Computed values

According to BLYP, Ca2Ir4ZnGa3 [P-4m2] (remark: doubtful: it includes the strain energy of another functional's geometry) has a formation energy of -0.59 eV atom⁻¹.
According to r²SCAN, Ni5GaB [P4/mmm, tetragonal] has a second-order elastic constant C11 of 293 GPa, a second-order elastic constant C12 of 211 GPa, a second-order elastic constant C13 of 156 GPa, a second-order elastic constant C33 of 334 GPa, a second-order elastic constant C44 of 74.9 GPa and a second-order elastic constant C66 of 163 GPa.
At the r2SCAN+rVV10 level, the (001) Ca(H2PO4)2·H2O surface [P-1, triclinic] (H termination above H and O) shows a vertical relaxation of surface hydrogen (negative towards the centre of the slab) of -0.70 Å.
At the r2SCAN+rVV10 level, Cd4TeSe3 [Pmm2] shows an average electron effective mass of 0.10 m₀.
At the r2SCAN with HSE06 band edges level, Se on Al's site in Ag2Al2Se3S [C2] shows a ZPL energy for hole capture by the -1 charge state of 1.28 eV, a relaxation energy E_rel (hole capture, initial charge -1) of 0.29 eV, an average phonon energy ⟨ħω⟩ for hole trapping at a defect of charge -1 of 20 meV, a classical NMP hole-capture barrier (initial charge state -1) of 0.84 eV, an E_em (radiative h⁺ capture, initial charge -1) of 0.99 eV and a full width at half maximum of the emission band at 300 K for hole capture at charge -1 of 0.30 eV.
According to HSE, chalcopyrite ZnSiAs2 [I-42d] has a calculated smallest direct gap of 1.79 eV, a bandgap calculated with spin–orbit coupling (SOC) of 1.72 eV, a ρ_calc of 4.66 g/cm³ and a signed distance to the hull of all other phases (positive above) of -92 meV atom⁻¹. In experiments on ZnSiAs2 (I-42d), the smallest direct gap is 2.13 eV (300 K, A transition, electroreflectance), the band gap is 1.7 eV (chalcopyrite, 300 K, direct) and the density is 4.7 g/cm³ (chalcopyrite).
According to r²SCAN, Ca2CuN [Cmcm] has a volume-normalized absorption cross section of a small nanosphere in water (400–700 nm) of 26 μm²/μm³ and a volume-normalized absorption cross section of a small nanosphere in water (700–1350 nm) of 6.5 μm²/μm³.
At the r2SCAN+rVV10 with HSE06 band edges level, BaTe(100) [Fm-3m] on a ZnSiO3(110) [C2/c] substrate shows a VBM of BaTe relative to ZnSiO3 of 2.70 eV and a CBM of BaTe relative to ZnSiO3 of -0.81 eV.
At the rMS-RPBEl level, calcium ferrite-type strontium indate (+0.8% biaxial strain in the (001) plane) shows a calculated band gap E_g of 2.19 eV. In experiments on unstrained SrIn2O4 (tunnel structure, Pnma), the band gap is 3.6 eV.
According to r2SCAN+rVV10, C13H8Cu2N3O4 [Cc, monoclinic] has a K_0 of 37 GPa.
According to r2SCAN+U shifted to the HSE06 gap, Bi2CoFeO6 [P4mm, tetragonal] has a RI (long-wavelength limit) of 2.37, a high-frequency dielectric constant ε_∞ of 5.61, a 589 nm refractive index of 2.50, a static electronic birefringence of 0.018, a birefringence at 589 nm of 0.026 and a ν_d of 13.
According to HSE, As on Ga's site next to B on Ga's site in zinc-blende GaAs [F-43m] has an E_bind ((As_Ga–B_Ga)^{+2} formed from As_Ga^{+2} + B_Ga^{0}, positive = bound) of 0.00 eV, an E_bind ((As_Ga–B_Ga)^{+1} formed from As_Ga^{+1} + B_Ga^{0}, positive = bound) of 0.10 eV and an E_bind ((As_Ga–B_Ga)^{0} formed from As_Ga^{0} + B_Ga^{0}, positive = bound) of 0.19 eV.
At the GGA-PBEsol level, Rb2AcBiS4 [P2/m, monoclinic] shows a formation energy of -1.36 eV atom⁻¹.
According to r²SCAN, Ce2UOs3 [R-3m, rhombohedral] has a real permittivity ε′ at 633 nm of 11 and a dielectric loss factor ε″ at 633 nm wavelength of 29.
At the HSE level, BeGeN2 [I-42d, tetragonal] (+1.6% biaxial strain in the (100) plane, other dimensions held) shows a calculated band gap E_g of 4.33 eV. When unstrained BeGeN2 (Pmc21) is measured, the band gap is 4.9 eV (powder, diffuse reflectance).
At the r²SCAN level, Zr3Pd2CuAl3 [P-62m, hexagonal] shows an imaginary part of the interband dielectric function at 3 eV of 13 and an imaginary part of the interband dielectric function at 5 eV of 12.